| Crystal | Space group | Case | observed | Functional | Incompressibility [GPa] |
|---|---|---|---|---|---|
| Yb2B3 | Cmcm | spin polarisation off | - | r²SCAN | 76 |
| matlockite-type SrFBr | - | - | bulk modulus = 51 GPa | PET-OMAD-S (machine-learned potential) | 43 |
| ScInN2 | P3m1 | - | - | GGA-PBE | 130 |
| Zn3Be2O5 | P2_1 | - | - | GGA-PBE | 156 |